Computed values

When CdYGe (space group P6<sub>3</sub>/mmc) is calculated with r²SCAN+D3(BJ)-ATM+SOC, the volume is 21.8 Å³ per atom.
We ran GGA-PBEsol on zinc-blende ZnSe (space group F-43m) (at 4 GPa) and found that its volume is 21.1 Å³ per atom. As measured, ZnSe (F-43m) at ambient pressure has a volume of 22.76 Å³/atom (diffraction).